First-principles data

We ran r²SCAN+rVV10 on Cs2LiScI6 (R-3m) and found that its average volume per atom is 40 Å3/atom.

When beta-carborundum (+0.8% uniaxial strain along [110]) is calculated with rSCAN, the average volume per atom is 10 Å3/atom. In the lab, unstrained SiC (F-43m) shows a volume of 10.35 Å³/atom (diffraction).